Computed values

Task: estimate the PET-OMAD-S (machine-learned potential) result for Zr2Ru3PdSi3 (Amm2, No. 38).
Answer: G_VRH 83.88 GPa, Hill Young's modulus E_H 220.7 GPa, Poisson's ratio from the Hill-averaged bulk and shear moduli 0.316, speed of sound (longitudinal, polycrystalline) 6.086 km/s, transverse sound velocity v_t of the polycrystalline aggregate 3.160 km/s and Debye temperature from elastic wave velocities 428.3 K

Q: What does HSE06 give for MoO(SO4) (P-1, No. 2)?
A: The theoretical E_gap is 1.80 eV.

Task: estimate the r2SCAN result for Sc2AgZn16 (R3m, No. 160).
Answer: unscreened Drude plasma frequency ħω_p 3.86 eV, lowest plasmon energy ħω_pl 12.44 eV, solar absorptivity of the opaque material 36 %, fraction of daylight transmitted by a 10-nm-thick film 17 %, energy width ΔE of the hyperbolic window 0.00 eV and mean imaginary part of the interband dielectric function from 800 to 2500 nm 48

Experimentally, Er2Si2O7 (C2/m) has a thermal conductivity of 4.6 W/(m K) (polycrystal, 295 K, steady-state thermoreflectance).
Q: What does r2SCAN give for Er2Si2O7 (P21/c, No. 14) (absolute temperature 300 K)?
A: The lattice contribution to the thermal conductivity parallel to a is 6.1 W/m-K, the κ_lat (b axis) is 5.6 W/m-K and the lattice thermal conductivity along the c axis is 6.5 W/m-K.